Simulation summary

| Crystal | Symmetry | System | measured | Functional | Cell volume per atom [A^3/atom] |
|---|---|---|---|---|---|
| SiSn | P3m1 | - | - | WC | 27 |
| Sr$_2$PtPd$_3$Ga$_4$ | P$\bar{4}$m2 | - | - | PET-OMat-S (machine-learned potential) | 21 |
| MgCo4Ga5 | P4/mmm | - | - | r2SCAN | 13 |
| Zr$_5$Al$_3$N | P6$_3$/mcm | - | - | r2SCAN | 18 |
| Hf$_2$SnSb$_3$ | P$\bar{4}$m2 | +1.5% biaxial strain in the (100) plane | - | N12 | 23 |
| SrRh2As2 | P4/nmm | - | - | r2SCAN | 19 |
| SrHgO$_2$ | R$\bar{3}$m | - | SrHgO2 (P3221): volume = 20.14 Å³/atom (diffraction) | HSE06 | 20 |
| Y$_2$Ni$_2$O$_5$ | P$\bar{1}$ | - | - | r2SCAN+U | 12 |
| Pt$_2$AuCu$_2$Pd$_3$ | C2/m | +1.2% uniaxial strain along [010] | - | SevenNet-l3i5 (machine-learned potential) | 15 |
| B$_4$N$_3$As | P3m1 | - | - | BLYP | 8 |
| Tl$_2$PbSiTe$_4$ | I$\bar{4}$2m | - | - | r2SCAN+rVV10 | 33 |
| LaHgSi | I4$_1$md | - | - | PET-OMAD-S (machine-learned potential) | 24 |
| PtI$_2$Br | C2/c | +2% biaxial strain in the (001) plane | - | PBEsol | 32 |
| MgZn$_7$S$_8$ | P3m1 | - | - | r2SCAN | 20 |
| Ru2AlSn | P4/mmm | - | - | r2SCAN | 15 |
| Ga$_3$BP$_4$ | I$\bar{4}$2m | I-42m order | - | GFN1-xTB (tight binding) | 20 |
| In | Fmmm | - | In (I4/mmm): volume = 26.14 Å³/atom (diffraction) | r2SCAN | 27 |
| Zn$_2$InAsTe$_2$ | Pmn2$_1$ | - | - | r2SCAN+rVV10 | 28 |
| Bi$_2$ZrO$_5$ | Cmc2$_1$ | - | - | PET-OMat-S (machine-learned potential) | 17 |
| LaAuSnTe$_3$ | Cmcm | - | - | r2SCAN+rVV10 | 31 |
| Bi2Sb2SSeTe4 | No. 8 | +2% uniaxial strain along [001] | - | rVV10 | 33 |
| RbMgBi | P4/nmm | -2.25% biaxial strain in the (110) plane | - | PBEsol | 34 |
| Hf$_{15}$Ru | Pm$\bar{3}$m | - | - | PET-OMat-S (machine-learned potential) | 22 |
| Bi$_2$Ge$_3$Se$_6$ | R$\bar{3}$m | - | - | optB86b-vdW | 25 |
| Sc$_4$SnGeN | Cmcm | - | - | r2SCAN | 19 |
| Sr3Sc2O6 | I4/mmm | - | - | optPBE-vdW | 15 |
| Mg$_3$CdSe$_4$ | P$\bar{4}$3m | - | - | LDA | 26 |
| La2NiPt3In2 | P3m1 | - | - | r2SCAN | 22 |
| stephanite (Ag$_5$SbS$_4$) | - | - | volume = 20.87 Å³/atom (diffraction) | r2SCAN+D3 | 20 |
| NaYS$_2$ | P$\bar{3}$m1 | - | NaYS2 (R-3m): volume = 22.49 Å³/atom (302 K, diffraction) | sX-LDA | 22 |
| Ca$_2$Mg(NO$_3$)$_6$·12H$_2$O | R$\bar{3}$ | - | - | r2SCAN+rVV10 | 9 |
| MgCu$_2$Al$_5$ | Immm | - | - | r2SCAN | 15 |